At the r2SCAN meta-GGA level, KTa(BO3)2 (space group R-3, rhombohedral) shows a mass density of 4.47 g/cm³, a decomposition energy (negative if stable) of 6 meV/atom and a cohesive energy of the solid of 6.56 eV/atom. According to HSE06 hybrid DFT, CaWO4 (space group I41/amd) has a computed direct band gap of 6.12 eV, a mass density of 5.24 g/cm³ and a decomposition energy (negative if stable) of 32 meV/atom. When CaWO4 (I41/a) is measured, the density is 6.06 g/cm³. According to GGA-PBEsol, Hf5ZrN6 (space group P2/m, monoclinic) has an E_f of -2.0 eV/atom. According to r2SCAN meta-GGA, Mn5S6 (space group C2/m) has a mass density of 3.89 g/cm³, a decomposition energy (negative if stable) of 88 meV/atom, a cohesive energy of the solid of 4.02 eV/atom and an electronic density of states at the Fermi level N(E_F) of 0.22 per eV per atom. According to HSE06 hybrid DFT, NbOBr2 (space group Imm2, orthorhombic) has a computed energy band gap of 1.8 eV. According to r2SCAN meta-GGA, BaBe2As2 (space group I4/mmm, tetragonal) has a mass density of 5.12 g/cm³ and a cohesive energy of the solid of 3.85 eV/atom. At the r2SCAN meta-GGA level, CaFeH3 (space group Pm-3m) shows an atomic volume of 9 Å³/atom. At the HSE06 hybrid DFT level, CuAsTe2 (space group Cm) shows a computed energy band gap of 0.1 eV. According to r2SCAN meta-GGA, LuCuTe2 (space group P3m1) has a mass density of 7.50 g/cm³, a decomposition energy (negative if stable) of 32 meV/atom and a cohesive energy of the solid of 4.16 eV/atom. According to PET-OMat-S (machine-learned potential), Co3Ag3Sn2 (space group Pmm2, orthorhombic) has an elastic Debye temperature θ_D of 209.0 K. At the r2SCAN meta-GGA level, K3Au(N3)2 (space group P-3m1, trigonal) shows an ε_∞ (r2SCAN) of 2.86. According to HSE06@PBE, wurtzite CdSe (space group P6_3mc, hexagonal) has a computed energy band gap of 1.4 eV. Measurements on it find a band gap of 1.7 eV (bulk). According to r²SCAN+rVV10, LuGa2AlS6 (space group R3) has a hole conductivity effective mass (directional harmonic mean) of 1.180 m_e. At the DFT-LDA level, stishovite (SiO2) (space group P4_2/mnm, tetragonal) shows a computed direct band gap of 5.188 eV. Measurements on it find an optical gap of 8.75 eV (single crystal, 290 K, optical absorption threshold). According to rev-vdW-DF2, a sheet of In2TeSe (space group P3m1) (1 layer) has a cleaving energy of 0.3 J/m². According to AMSET (r²SCAN's bands fitted to HSE06's, with spin-orbit coupling), RbGaSbH (space group P3m1) (temperature: 300, bands: hse06, carriers: electrons, doping: 19) has a thermoelectric power from AMSET for 10¹⁹ electrons/cm³ at 300 K of -92 μV K⁻¹, a peak n-type thermoelectric power factor S²σ at 300 K from AMSET of 7.9 μW/(cm K²) and a peak dimensionless figure of merit for electron carriers at 300 K with an assumed phonon thermal conductivity κ_ph of 0.20. According to r²SCAN fit to orders, mean field, Tl2HgPdF6 (space group Fm-3m, cubic) (transition: Néel) has a Néel temperature in the mean-field approximation from a fit to the energies of magnetic configurations of 161 K. At the PET-OMAD-S (machine-learned potential) level, L10 PtZn (space group P4/mmm, tetragonal) (at a pressure of 5 GPa) shows an atomic volume of 14 Å³/atom. Experiment gives PtZn (P4/mmm) at ambient pressure a volume of 14.40 Å³/atom (diffraction). According to r2SCAN meta-GGA, NiMn2Cr2Se6 (space group P-31c, trigonal) has a mass density of 5.74 g/cm³, a decomposition energy (negative if stable) of 36 meV/atom and a cohesive energy of the solid of 3.79 eV/atom. At the r2SCAN meta-GGA level, Y2O2BrCl (space group R3m, rhombohedral) shows a net spin moment of 0.0 μ_B/atom. According to r2SCAN meta-GGA, MnPt2Cu (space group P4/mmm) has a largest atomic magnetic moment of 3.98 μB, a J_s of 0.00 T, an absolute value of the spin polarization at E_F of 0.0 % and a ferromagnetic stabilization energy relative to the lowest competing magnetic order of -159 meV per magnetic atom. At the r2SCAN meta-GGA level, KNaSn2Br6 (space group R3, rhombohedral) shows a mass density of 3.63 g/cm³, a decomposition energy (negative if stable) of 33 meV/atom and a cohesive energy of the solid of 2.88 eV/atom. According to r2SCAN meta-GGA, TiVIn2 (space group P4/mmm, tetragonal) has a bulk modulus of 92 GPa. According to r²SCAN with independent particles and optB86b-vdW's gap, InSnSBr (space group Pmn2_1, orthorhombic) has a high-frequency dielectric constant ε_∞ in the independent-particle approximation of 11.03 and a spread in the absorption edge across light polarizations of 0.26 eV.